Compound  Symmetry  Method  Result  expt.
monoclinic TaWMo₃  Cm, monoclinic  r2SCAN  density of states within about 0.2 eV of the Fermi level 0.446 states/eV per atom  -
Nb4W2PtCu  R-3m  PBEsol  volume 16.1 Å³ per atom  -
beta′-molybdenum(VI) oxide  -  r2SCAN  volume 13.4 Å³ per atom  volume 13.34 Å³/atom (diffraction)
monoclinic Y₂ScSb₃  C2/m, monoclinic  r2SCAN+rVV10  elastic constant (C44) 55.7 GPa; elastic constant (C55) 55.5 GPa; elastic constant (C66) 41.5 GPa; elastic constant (C15) -19.9 GPa; elastic constant (C25) 19.8 GPa; elastic constant (C35) -0.1 GPa  -